First-principles data

Ba(O2)3 (Pbca); r2SCAN; energy above the convex hull: 84 meV atom⁻¹; cohesive energy (E_coh): 3.55 eV/atom; density of states at the Fermi level: 0.10 per eV per atom; bare electronic specific heat coefficient γ: 1.61 mJ/(mol K²); mass per unit volume: 3.55 g/cm³
orthorhombic MoCrNiRu (Pmmm); r2SCAN; energy above the convex hull: 109 meV atom⁻¹; cohesive energy (E_coh): 4.94 eV/atom; density of states at the Fermi level: 0.61 per eV per atom; bare electronic specific heat coefficient γ: 5.72 mJ/(mol K²); mass per unit volume: 9.89 g/cm³
Y3AgAl3 (C2/m); r2SCAN; energy above the convex hull: 20 meV atom⁻¹; cohesive energy (E_coh): 4.17 eV/atom; density of states at the Fermi level: 0.60 per eV per atom; bare electronic specific heat coefficient γ: 9.80 mJ/(mol K²); mass per unit volume: 4.55 g/cm³
monoclinic Fe3Ga4 (C2/m); r2SCAN; energy above the convex hull: 0.0 meV atom⁻¹; cohesive energy (E_coh): 3.73 eV/atom; density of states at the Fermi level: 0.35 per eV per atom; bare electronic specific heat coefficient γ: 5.81 mJ/(mol K²); mass per unit volume: 7.73 g/cm³; vs experiment: Sommerfeld coefficient 25.62 mJ/(mol K²) (at low temperatures, from the heat capacity, on single crystals), density 7.58 g/cm³ (Fe3Ga4 type, monoclinic, direct density measurement)
orthorhombic La3Fe (Pnma); r2SCAN; energy above the convex hull: 146 meV atom⁻¹; cohesive energy (E_coh): 3.97 eV/atom; density of states at the Fermi level: 0.84 per eV per atom; bare electronic specific heat coefficient γ: 7.92 mJ/(mol K²); mass per unit volume: 6.37 g/cm³
tetragonal Pt5Cu4Al (P4/mmm); r2SCAN; energy above the convex hull: 48 meV atom⁻¹; cohesive energy (E_coh): 5.13 eV/atom; density of states at the Fermi level: 0.46 per eV per atom; bare electronic specific heat coefficient γ: 10.9 mJ/(mol K²); mass per unit volume: 15.44 g/cm³; spin-orbit-corrected formation energy per atom: -0.351 eV/atom
trigonal SrPt2ZnGa2 (P-3m1); r2SCAN; energy above the convex hull: 27 meV atom⁻¹; cohesive energy (E_coh): 4.16 eV/atom; density of states at the Fermi level: 0.39 per eV per atom; bare electronic specific heat coefficient γ: 5.46 mJ/(mol K²); mass per unit volume: 9.70 g/cm³; spin-orbit-corrected formation energy per atom: -0.757 eV/atom
monoclinic Sr2Ir3Zn2 (C2/m); r2SCAN; energy above the convex hull: 106 meV atom⁻¹; cohesive energy (E_coh): 4.26 eV/atom; density of states at the Fermi level: 0.31 per eV per atom; bare electronic specific heat coefficient γ: 5.04 mJ/(mol K²); mass per unit volume: 10.37 g/cm³; spin-orbit-corrected formation energy per atom: -0.266 eV/atom
orthorhombic La2Au3Zn5 (Ibam); r2SCAN; energy above the convex hull: 13 meV atom⁻¹; cohesive energy (E_coh): 3.11 eV/atom; density of states at the Fermi level: 0.52 per eV per atom; bare electronic specific heat coefficient γ: 12.3 mJ/(mol K²); mass per unit volume: 9.78 g/cm³; spin-orbit-corrected formation energy per atom: -0.578 eV/atom
HoIrSi (Pnma); r2SCAN (remark: 4f levels left out); energy above the convex hull: 0.0 meV atom⁻¹; density of states at the Fermi level: 0.33 per eV per atom; bare electronic specific heat coefficient γ: 2.31 mJ/(mol K²); mass per unit volume: 12.11 g/cm³; spin-orbit-corrected formation energy per atom: -1.177 eV/atom
tetragonal La2Ir3CuSn4 (P-4m2); r2SCAN; energy above the convex hull: 36 meV atom⁻¹; cohesive energy (E_coh): 5.23 eV/atom; density of states at the Fermi level: 0.58 per eV per atom; bare electronic specific heat coefficient γ: 13.7 mJ/(mol K²); mass per unit volume: 10.5 g/cm³; spin-orbit-corrected formation energy per atom: -0.607 eV/atom
monoclinic Rh3Bi2Te2 (P21/c); r2SCAN; energy above the convex hull: 64 meV atom⁻¹; cohesive energy (E_coh): 3.93 eV/atom; density of states at the Fermi level: 0.76 per eV per atom; bare electronic specific heat coefficient γ: 12.53 mJ/(mol K²); mass per unit volume: 10.23 g/cm³; spin-orbit-corrected formation energy per atom: -0.264 eV/atom
tetragonal Ti2ZnAl (P4/mmm); r2SCAN; energy above the convex hull: 0.0 meV atom⁻¹; cohesive energy (E_coh): 3.97 eV/atom; density of states at the Fermi level: 0.28 per eV per atom; bare electronic specific heat coefficient γ: 2.64 mJ/(mol K²); mass per unit volume: 4.94 g/cm³
monoclinic Y2Cu7Ga3 (P2/m); r2SCAN; energy above the convex hull: 0.0 meV atom⁻¹; cohesive energy (E_coh): 4.04 eV/atom; density of states at the Fermi level: 0.38 per eV per atom; bare electronic specific heat coefficient γ: 10.8 mJ/(mol K²); mass per unit volume: 7.56 g/cm³
rhombohedral Li4Pa3ZrSe8 (R-3m); r2SCAN; energy above the convex hull: 39 meV atom⁻¹; cohesive energy (E_coh): 4.72 eV/atom; density of states at the Fermi level: 0.39 per eV per atom; bare electronic specific heat coefficient γ: 14.6 mJ/(mol K²); mass per unit volume: 6.58 g/cm³; spin-orbit-corrected formation energy per atom: -1.503 eV/atom
rhombohedral Sc3C2 (R-3c); r2SCAN; energy above the convex hull: 74 meV atom⁻¹; cohesive energy (E_coh): 6.01 eV/atom; density of states at the Fermi level: 0.60 per eV per atom; bare electronic specific heat coefficient γ: 7.05 mJ/(mol K²); mass per unit volume: 3.46 g/cm³